Calculated properties

Crystal	Symmetry	System	Theory	Result	lab value
FeGeSi30	P1	-	HSE	calculated band-gap energy 1.22 eV	-
Ba2MgUO6	Fm-3m	-	r²SCAN shifted to the HSE06 gap + spin-orbit coupling	absorption threshold for vertical transitions at α = 10 μm⁻¹ 5.01 eV; α_direct at λ = 589 nm 0.00 per μm; photovoltaic efficiency limit of a 0.5 μm film from direct optical transitions 0.4 %	-
Fe8Pt	I4/mmm	(101) surface plane	r²SCAN	surface energy γ 2.40 J/m2	-
Cr3Ga	Pm-3n	(111) surface plane, terminated by half a layer of Cr over Ga	r²SCAN	outward displacement of the outermost Cr atoms relative to the slab centre -0.14 Å	-
Ag2Zn(CO3)2	R-3	-	r²SCAN	atomic volume 11.1 A^3/atom	-
spinel TiS2	-	-	GGA-PBEsol	atomic volume 18.5 A^3/atom	TiS2 (C2/m): volume 39.12 Å³/atom (diffraction)
BaYPdNiO5	P4mm	-	PET-OMat-S (machine-learned potential)	min. optical phonon freq. at Γ (imag. as negative) 65.60 1/cm	-
Ta2MoSe4S2	P3m1	-	r²SCAN+rVV10	atomic volume 21.5 A^3/atom	-
EuNi2Sb2	I4/mmm	-	r²SCAN	magnetic moment 0.00 μB per atom	-
Na2FeAlSi4O12	C2	-	r²SCAN+U, with HSE06's ε∞	ε_s 7.7	-
ordered CdI0.5Cl1.5	C2/m	-	r²SCAN+rVV10	occupation n_4d per Cd atom 10; occupied Cd 4d band center relative to the valence band maximum -7.69 eV; occupation n_5p per I atom 5.5; occupied I 5p band center relative to the valence band maximum -1.55 eV; occupation n_3p per Cl atom 5.7; occupied Cl 3p band center relative to the valence band maximum -2.66 eV	-
Tb16B4Br23	C2/m	-	r²SCAN+rVV10	enthalpy of formation -1.74 eV/atom	-